a thortveitite-type Sc2Ge2O7(110) slab (space group C2/m) (15.4 Å thin film) was studied in TM, where its CBM depth below vacuum equals 3.18 eV.

Within r2SCAN + SOC, electrons in Mo2Se3S (space group P-6m2) (remark: The undoped crystal's own electrons and holes change the coefficient by 10 μV/K or more up to 10¹⁸ per cm³ at 600 K and up to 10¹⁹ at 900 K, and the second set's often at heavier doping and lower temperature too. Those values hang on the gap, and on giving electrons and holes the same relaxation time. r2SCAN usually makes a gap too narrow) is found to have a S (900 K, doping 1e+18 cm⁻³) of -61 μV K⁻¹, a S (900 K, doping 1e+19 cm⁻³) of -192 μV K⁻¹, a S (900 K, doping 1e+20 cm⁻³) of -173 μV K⁻¹ and a S (900 K, doping 1e+21 cm⁻³) of -36 μV K⁻¹.

Within r2SCAN+rVV10, NpTl2GeS4 (space group P2/m) is found to have a cell volume per atom of 25.2 Å³ per atom.

GaAlFe6Si4 (space group I4/mmm) (-1.5% [001] uniaxial strain) was studied in rMGGAC, where its N(E) within ~0.4 eV of EF equals 0.530 states/eV per atom.

Within WC, MoY3O6 (space group R-3) (remark: doubtful: it includes the strain energy of another functional's geometry) is found to have a formation energy of -3.26 eV/atom.

Y6TeO12 (space group R-3) was studied in r²SCAN, where its single-axis rms displacement u_rms (Y, 298 K) equals 0.064 Å, its single-axis rms displacement u_rms (Te, 298 K) equals 0.051 Å and its single-axis rms displacement u_rms (O, 298 K) equals 0.076 Å.

SnPd3Te (space group Pmc21) was studied in HSE06, where its computed VBM–CBM gap equals 0.00 eV.

Experiment gives InMnNi2 (Fm-3m) a formation enthalpy of -97.99 kJ/mol (298 K, direct reaction calorimetry). Heusler InMnNi2 was studied in MS2, where its formation energy equals -0.12 eV/atom.

Within HSE06, the vacancy–Ga complex (Vac_In–Ga_Zn) in ZnGaInO4 (space group P2/m) (ordered alloy) (remark: Ga_Zn–v_In(+2) can rearrange into a lower defect; the host may rearrange around Ga_Zn–v_In(+2); a lower state of Ga_Zn–v_In(+2) may be missing; the host may rearrange around Ga_Zn–v_In(+1); Ga_Zn–v_In can rearrange into a lower defect) is found to have a (2+/+) level relative to the valence band maximum of 0.57 eV and a (2+/+) level's depth below the conduction band minimum of 2.42 eV.

Within r²SCAN, Pb5BeS4Te2 (space group P3m1) is found to have a formation energy of -0.44 eV/atom.

A disordered solid solution of In0.75Ga1.25O3 (space group R-3c) was studied in HSE06, where its computed VBM–CBM gap equals 3.53 eV.

Within r2SCAN+rVV10, AgCeCl5 (space group C2/c) is found to have an energy of the next conduction band above the lowest one of 0.00 eV, a hole effective mass of 6.0 m0, an effective hole mass for density of states calculations of 6.8 m0, an effective density of states for holes at T = 300 K of 4.5e+20 cm⁻³ and an energy separation between the two highest valence bands of 0.04 eV.